Q: What does Boltzmann equation in the hybrid HSE06 give for zinc beryllium telluride (ZnBe3Te4) (P-43m) (temperature: 300)?
A: The mean lattice thermal conductivity at 300 K by the Boltzmann equation in HSE06 is 25.66 W/(m K), the lattice thermal conductivity in its worst direction at 300 K by the Boltzmann equation in HSE06 is 25.66 W/(m K), the ratio of the best direction's lattice thermal conductivity to the worst's at 300 K by the Boltzmann equation in HSE06 is 1.00, the mean width of the phonons, as a share of their frequency, at 300 K by the Boltzmann equation in HSE06 is 0.40 % and the share of the lattice thermal conductivity that is tunnelling between modes at 300 K by the Boltzmann equation in HSE06 is 1.00 %.

Q: What does Boltzmann equation in the hybrid HSE06 give for bismuth iron gallium oxide (Bi2FeGaO6) (P1) (temperature: 300) (remark: without scattering by spins)?
A: The mean lattice thermal conductivity at 300 K by the Boltzmann equation in HSE06 is 2.51 W/(m K), the lattice thermal conductivity in its worst direction at 300 K by the Boltzmann equation in HSE06 is 1.53 W/(m K) and the ratio of the best direction's lattice thermal conductivity to the worst's at 300 K by the Boltzmann equation in HSE06 is 2.27.

Task: estimate the Boltzmann equation in the hybrid HSE06 result for sulvanite Cu3NbS4 (P-43m) (temperature: 300).
Answer: mean lattice thermal conductivity at 300 K by the Boltzmann equation in HSE06 3.90 W/(m K), lattice thermal conductivity in its worst direction at 300 K by the Boltzmann equation in HSE06 3.90 W/(m K), ratio of the best direction's lattice thermal conductivity to the worst's at 300 K by the Boltzmann equation in HSE06 1.00, mean width of the phonons, as a share of their frequency, at 300 K by the Boltzmann equation in HSE06 2.95 % and share of the lattice thermal conductivity that is tunnelling between modes at 300 K by the Boltzmann equation in HSE06 2.99 %
In experiments on Cu3NbS4 (P-43m), the thermal conductivity is 2.71 W/(m K) (polycrystal, 323 K, laser flash).

Q: What does Boltzmann equation in the hybrid HSE06 give for X2-scandium monosilicate (temperature: 300)?
A: The mean lattice thermal conductivity at 300 K by the Boltzmann equation in HSE06 is 3.09 W/(m K), the lattice thermal conductivity in its worst direction at 300 K by the Boltzmann equation in HSE06 is 2.85 W/(m K), the ratio of the best direction's lattice thermal conductivity to the worst's at 300 K by the Boltzmann equation in HSE06 is 1.23, the mean width of the phonons, as a share of their frequency, at 300 K by the Boltzmann equation in HSE06 is 3.14 % and the share of the lattice thermal conductivity that is tunnelling between modes at 300 K by the Boltzmann equation in HSE06 is 28.59 %.
When it is measured, the thermal conductivity is 7.5 W/(m K) (monoclinic C2/c, single crystal, 303 K, undoped).

Q: What does Boltzmann equation in the hybrid HSE06 give for magnesium vanadium oxide (Mg3VO4) (Cmmm) (temperature: 300, grain: 20) (remark: without scattering by spins)?
A: The mean lattice thermal conductivity at 300 K by the Boltzmann equation in HSE06 is 30.11 W/(m K), the lattice thermal conductivity in its worst direction at 300 K by the Boltzmann equation in HSE06 is 26.79 W/(m K), the ratio of the best direction's lattice thermal conductivity to the worst's at 300 K by the Boltzmann equation in HSE06 is 1.26 and the mean lattice thermal conductivity in HSE06 at 300 K in grains of 20 nm is 10.5 W/(m K).

Q: What does Boltzmann equation in the hybrid HSE06 give for TlCuCd2Sb2Se4S2 (I-4) (temperature: 300)?
A: The mean lattice thermal conductivity at 300 K by the Boltzmann equation in HSE06 is 0.24 W/(m K), the lattice thermal conductivity in its worst direction at 300 K by the Boltzmann equation in HSE06 is 0.22 W/(m K), the ratio of the best direction's lattice thermal conductivity to the worst's at 300 K by the Boltzmann equation in HSE06 is 1.25, the mean width of the phonons, as a share of their frequency, in HSE06 at 300 K is 7.3 % and the share of the lattice thermal conductivity that is tunnelling between modes in HSE06 at 300 K is 58 %.

Q: What does Boltzmann equation in the hybrid HSE06 give for Ba2Ag2Te3 (C2/m) (temperature: 300)?
A: The mean lattice thermal conductivity at 300 K by the Boltzmann equation in HSE06 is 0.51 W/(m K), the lattice thermal conductivity in its worst direction at 300 K by the Boltzmann equation in HSE06 is 0.42 W/(m K), the ratio of the best direction's lattice thermal conductivity to the worst's at 300 K by the Boltzmann equation in HSE06 is 1.48, the mean width of the phonons, as a share of their frequency, at 300 K by the Boltzmann equation in HSE06 is 7.20 % and the share of the lattice thermal conductivity that is tunnelling between modes at 300 K by the Boltzmann equation in HSE06 is 27.00 %.

Q: What does Boltzmann equation in the hybrid HSE06 give for MgTiSb2O8 (Cmm2) (temperature: 300, grain: 20)?
A: The mean lattice thermal conductivity at 300 K by the Boltzmann equation in HSE06 is 19.26 W/(m K), the lattice thermal conductivity in its worst direction at 300 K by the Boltzmann equation in HSE06 is 15.68 W/(m K), the ratio of the best direction's lattice thermal conductivity to the worst's at 300 K by the Boltzmann equation in HSE06 is 1.50, the mean width of the phonons, as a share of their frequency, at 300 K by the Boltzmann equation in HSE06 is 1.14 %, the share of the lattice thermal conductivity that is tunnelling between modes at 300 K by the Boltzmann equation in HSE06 is 1.81 % and the mean lattice thermal conductivity in HSE06 at 300 K in grains of 20 nm is 5.9 W/(m K).